First-principles data

Within r2SCAN and r2SCAN+rVV10, Ag2AsPSe4 (space group P1, no. 1) (remark: signs depend on the cell's orientation) is found to have a Pockels coefficient (r22) of -6.72 pm/V, a Pockels coefficient (r11) of -4.51 pm/V, a Pockels coefficient (r43) of -2.41 pm/V, a Pockels coefficient (r63) of -2.30 pm/V, a Pockels coefficient (r32) of -2.20 pm/V and a Pockels coefficient (r53) of -2.04 pm/V.

Ba5Si2Te (space group I4/mcm, no. 140) was studied in DFT-r2SCAN, where its net magnetic moment equals 0.16 μB/atom.

a bilayer with PtSeTe on top of MoSe2 was studied in r2SCAN+rVV10, where its binding energy equals 15.90 meV/Å², its spacing equals 3.659 Å and its interface dipole equals -0.065 eV.

zircon-type TaBO4 (temperature: 300, grain: 1000) was studied in DFT-r2SCAN, where its lattice thermal conductivity along c at 300 K by the Boltzmann equation in r2SCAN equals 51.97 W/(m K).

CuNCO (space group P21/m) was studied in rev-vdW-DF2, where its lowest optical phonon at the zone centre (negative if imaginary) equals 63.63 cm⁻¹.

Ti2CoGa3 (space group P6_3/mmc, no. 194) was studied in DFT-r2SCAN, where its interband ε2 (3 eV) equals 14 and its interband ε2 (5 eV) equals 12.

Mn2GeBr6 (space group C2/m, no. 12) was studied in optB88-vdW+U, where its net magnetic moment equals 1.11 μB/atom.

Within r2SCAN + SOC, p-type carriers in La2O2(CO3) (space group Ama2, no. 40) is found to have a highest power factor over relaxation time (300 K) of 12 ×10¹⁰ W/(m K² s), a highest power factor over relaxation time (600 K) of 22 ×10¹⁰ W/(m K² s) and a highest power factor over relaxation time (900 K) of 27 ×10¹⁰ W/(m K² s).

A N–N defect pair (N_O–N_O) in hexagonal La2O3 (space group P-3m1, no. 164) was studied in DFT-r2SCAN (remark: the host may rearrange around N_O(+2); the host may rearrange around N_O(+1); a level of N_O–N_O may be missing), where its binding energy (positive if they attract) (N_O(+1) + N_O(+2) → N_O–N_O(+3)) equals 4.27 eV.

A neutral In vacancy (site 2 of 2) in Sc3In2Al3N8 (space group P3m1) (48-atom cell) was studied in r2SCAN+rVV10, where its net spin moment of the cell equals 3 μB and its largest spin moment on one atom equals 0.735 μB.

LiIn3Mn4Sn4 (space group I4mm, no. 107) was studied in DFT-r2SCAN, where its net magnetic moment equals 1.23 μB/atom.

Within r2SCAN+rVV10, Rb2ThSnTe4 (space group P2/m, no. 10) is found to have an electrons per atom (filled shells, Rb 4p) of 6.0, a band centre from the valence band top (filled shells, Rb 4p) of -11.50 eV, an electrons per atom (filled shells, Th 6d) of 2.4, an electrons per atom (filled shells, Th 5f) of 0.6, a band centre from the valence band top (filled shells, Th 5f) of -1.38 eV and an electrons per atom (filled shells, Sn 5s) of 1.9.

Within DFT-r2SCAN, MnNi14As (space group P4/mmm) is found to have a nearest neighbours (Ni–Ni) of 2.46 Å, a nearest neighbours (Mn–Ni) of 2.49 Å and a nearest neighbours (Ni–As) of 2.49 Å.

Within DFT-r2SCAN, Au3Si (space group Pmmn) is found to have a states at the Fermi level of 0.26 per eV per atom.

Within DFT-r2SCAN, the (103) face of Ca2Co6P5 (space group I4/mmm, no. 139) (terminated by a half layer of P, with P and Co beneath) is found to have a work function of 4.47 eV.

Within DFT-r2SCAN, ordered TiTa0.5Nb0.5 (space group F-43m, no. 216) is found to have a states at Fermi level with spin-orbit coupling of 1.23 per eV per atom and a cohesive energy with spin-orbit coupling of 5.75 eV/atom.

Within DFT-HSE06, Fe3Si (space group Fm-3m, no. 225) (-2.4% [001] uniaxial strain) is found to have a net magnetic moment of 2.04 μB/atom. Experimentally, unstrained Fe3Si (D0_3, Fm-3m) has a saturation moment per atom of 1.27 μB (6.5 K, bulk, prepared at 800 C).

TiTeSe (space group P2_1/m, no. 11) was studied in r2SCAN+rVV10, where its colour CIELAB (L*) equals 63, its colour CIELAB (a*) equals 6, its colour CIELAB (b*) equals -2 and its colour CIELAB (C*) equals 6.

Within DFT-r2SCAN, Sr2Ta2O7 (space group Cmcm, no. 63) (5 GPa) is found to have a lattice constant a of 3.936 Å, a lattice constant b of 26.77 Å, a lattice constant c of 5.642 Å, a density of 7.252 g/cm³, a mean distance to the nearest neighbour of 2.025 Å and a shortest distance from O to its first shell of neighbours of 1.848 Å. Experiment gives Sr2Ta2O7 (Cmcm) a = 3.938, b = 27.199, c = 5.693 Å (on the paper's own axes).

Within r2SCAN with HSE06 band edges, Ho incorporated on the La sublattice (Ho_La) in LaCuHf2N4 (space group Cmcm, no. 63) (Δμ from equilibrium with the host's decomposition products) is found to have a formation energy with Fermi level at valence band top (charge 0) of 1.06 eV.

ZrSe2 (space group P-3m1, no. 164) was studied in HSE06+D3, where its calculated band gap equals 0.54 eV. Experiment gives ZrSe2 (P-3m1) an optical gap of 1.2 eV (nominal composition, actually Se-deficient, optical measurements).

trirutile Bi2MgO6 was studied in r2SCAN+rVV10, where its formation energy equals -1.45 eV/atom.

Within r2SCAN+rVV10, a Pnma Ni2Si (001)/Fm-3m CoSi2 (111) stack is found to have a work of separation of 3.19 J/m², a shortest distance across of 2.17 Å and a contact potential of -0.626 eV.

Within r2SCAN+rVV10 with HSE06 band edges, Pm-3m FeRh (110)/R3m GeTe (11-20) (remark: this method failed a lab check: a barrier's change between two metals on one substrate) is found to have an electron barrier of 0.366 eV.